DFT results

r2SCAN meta-GGA run on (11-20)-oriented Pb3SnO6 surface (#148), d_slab = 8.9 Å (remark: doubtful: the cells may differ in a second way, such as a distortion that only some of them made, so their differences needn't come from the stated change) finished: E_vac − E_VBM = 5.7 eV
r2SCAN + spin-orbit coupling run on orthorhombic ZnAs, electrons as charge carriers (remark: The undoped crystal's own electrons and holes change the coefficient by 10 μV/K or more up to 10¹⁸ per cm³ at 600 K and up to 10¹⁹ at 900 K, and the second set's often at heavier doping and lower temperature too. Those values hang on the gap, and on giving electrons and holes the same relaxation time. r2SCAN usually makes a gap too narrow. HSE06 gives these bands a gap of 0.90 eV) finished: maximum PF/τ at 300 K = 14 ×10¹⁰ W/(m K² s), maximum PF/τ at 600 K = 38 ×10¹⁰ W/(m K² s), maximum PF/τ at 900 K = 68 ×10¹⁰ W/(m K² s)
r2SCAN+rVV10 run on a-Hf0.67Y0.33O1.289N0.364 (remark: a learned potential made the glass) finished: density = 8.15 g/cm^3
r2SCAN meta-GGA run on ScMg2Rh (I4/mmm) finished: elastic stiffness C11 = 120 GPa, elastic stiffness C12 = 64.1 GPa, elastic stiffness C13 = 51.2 GPa, elastic stiffness C33 = 69.8 GPa, elastic stiffness C44 = 56.8 GPa, elastic stiffness C66 = 62.6 GPa
r2SCAN meta-GGA run on UFe2Si2 (#139), spin-paired calculation finished: bulk modulus = 197 GPa
r2SCAN meta-GGA run on ScFe22B6 (Fm-3m) finished: plasma energy = 2.33 eV, vF,rms = 2.29 ×10⁵ m/s, ρ0λ product = 26.6 ×10⁻¹⁶ Ω m², transport spin polarization Pt = 50 %
r2SCAN + spin-orbit coupling run on Ni4Pt3 (#71) finished: spin magnetization = 0.61 T
r2SCAN meta-GGA run on NiRuSi2 (#4) finished: elastic stiffness C44 = 120 GPa, elastic stiffness C55 = 116 GPa, elastic stiffness C66 = 116 GPa, elastic stiffness C15 = 23.8 GPa, elastic stiffness C25 = -9.9 GPa, elastic stiffness C35 = 9.5 GPa
r2SCAN meta-GGA run on BaIr4In6 (#121) finished: lightness (L*) = 71, CIE a* = -2, b* coordinate in CIELAB colour space = 4, CIE 1976 a,b chroma = 4
DFT-LDA run on Sr8CoIrAu2 (#139) (remark: doubtful) finished: maximum local spin moment = 0.000 μ_B
HISS run on Mg2Si (Fm-3m) (remark: without LO-TO splitting) finished: highest-frequency Γ mode without LO–TO splitting = 285 1/cm; vs measured: highest zone-centre phonon 266.9 cm⁻¹ (300 K, infrared-active TO mode)
r2SCAN with HSE06 band edges run on LuY3O6 (C2), Lu on Y's site, site 4c at 0.22 0.53 0.47, in the growth that favours it most (remark: further charges may be stable) finished: E_f(q = 0, EF = E_VBM) = 0.08 eV
r2SCAN+rVV10 run on BaLaSb (I4/mmm) finished: magnetisation μ0M = 0.079 T, spin polarization at EF = 38 %
r2SCAN meta-GGA run on Ca2PdP (P21/m) finished: electron occupation of the 4d subshell per palladium atom = 9.6, mean energy of the filled palladium 4d states measured from the Fermi level = -3.05 eV, electron occupation of the 3p subshell per phosphorus atom = 4.6, mean energy of the filled phosphorus 3p states measured from the Fermi level = -2.87 eV
r2SCAN meta-GGA run on Mg2ZnSn (#123) finished: spectral width of the indefinite-permittivity range = 0.02 eV, average interband contribution to Im(ε) in the 800–2500 nm range = 23
r2SCAN meta-GGA run on NaNpO2(AsO4) (#2) finished: E(VB) − E(VB−1) in the spin channel of the valence-band maximum = 0.24 eV, depth of the opposite-spin valence-band top below the VBM = 0.82 eV
r2SCAN meta-GGA run on HfZrS3 (#12) finished: distance between the nearest hafnium and sulfur atoms = 2.50 Å, distance between the nearest zirconium and sulfur atoms = 2.56 Å
r2SCAN meta-GGA run on La2Rh3IrGa4 (#115) (remark: metallic, and in good metals electrons carry most of the heat) finished: ratio of bulk modulus to shear modulus = 3.58, longitudinal acoustic velocity = 4.37 km/s, S-wave velocity VS = 1.97 km/s, average acoustic velocity = 2.22 km/s, Debye temperature = 249 K, κ_min = 0.65 W m-1 K-1
r2SCAN+U run on MnGaTeO6 (#15) finished: absolute value of the nuclear quadrupole coupling constant of gallium = 28.6 MHz, highest pure quadrupole resonance frequency of gallium = 14.8 MHz, electric field gradient Vzz at Te = 7.89 ×10²¹ V/m², Te quadrupolar asymmetry parameter ηQ = 0.17
r2SCAN meta-GGA run on Mg2Pd3Ag (#123) finished: distance between the nearest magnesium and palladium atoms = 2.67 Å, distance between the nearest palladium and silver atoms = 2.81 Å
r2SCAN+rVV10 run on La3Te2S (#12) finished: density of electronic states at εF = 0.43 per eV per atom
PBEsol+D3(BJ) run on CdSn3O4 (#38), biaxial ε∥ = -1%, (001) plane finished: DOS near EF (about ±0.2 eV) = 0.098 states/eV per atom
r2SCAN meta-GGA run on cubic K2Sn2O3 finished: volume per atom = 21 Å³ per atom; vs measured: K2Sn2O3 (R-3m): volume 21.28 Å³/atom (diffraction)
r2SCAN+U+rVV10 run on RbCeCo2Cl8 (R-3) finished: electron occupation of the 4p subshell per rubidium atom = 6.0, mean energy of the filled rubidium 4p states measured from the valence band edge = -10.51 eV, electron occupation of the 5d subshell per cerium atom = 1.5, electron occupation of the 4f subshell per cerium atom = 1.2, mean energy of the filled cerium 4f states measured from the valence band edge = -0.28 eV, electron occupation of the 3d subshell per cobalt atom = 7.2
HSE06 hybrid DFT run on Ba2CuGaS4 (#82) finished: heat of formation = -1.4 eV atom⁻¹
r2SCAN meta-GGA run on Na2PdP (#63) finished: electric field gradient Vzz at Na = 0.54 ×10²¹ V/m², Na quadrupolar asymmetry parameter ηQ = 0.92, absolute value of the nuclear quadrupole coupling constant of sodium = 1.36 MHz, highest pure quadrupole resonance frequency of sodium = 0.771 MHz, electric field gradient Vzz at P = -3.91 ×10²¹ V/m², P quadrupolar asymmetry parameter ηQ = 0.44
r2SCAN meta-GGA run on K3Na2OsO6 (#12) finished: distance between the nearest osmium and oxygen atoms = 1.87 Å, distance between the nearest sodium and oxygen atoms = 2.39 Å, distance between the nearest potassium and oxygen atoms = 2.57 Å
r2SCAN+rVV10 run on Mn2TeS6 (#12) finished: electric field gradient Vzz at Mn = -1.32 ×10²¹ V/m², Mn quadrupolar asymmetry parameter ηQ = 0.62, absolute value of the nuclear quadrupole coupling constant of manganese = 10.5 MHz, highest pure quadrupole resonance frequency of manganese = 2.96 MHz, electric field gradient Vzz at Te = 5.05 ×10²¹ V/m², Te quadrupolar asymmetry parameter ηQ = 0.77
r2SCAN meta-GGA run on ordered K1.5Rb0.5AgSb (#6) finished: min. optical phonon freq. at Γ (imag. as negative) = 51.76 1/cm
PET-OMat-S (machine-learned potential) run on Zr5In2Cd (#139) finished: bulk modulus = 92 GPa
r2SCAN meta-GGA run on film of Ni2In on AlGaN2(10-10) finished: interfacial energy = 1.45 J/m²
r2SCAN meta-GGA run on Ta8O (#139) finished: shear modulus = 92 GPa, Young's modulus = 243 GPa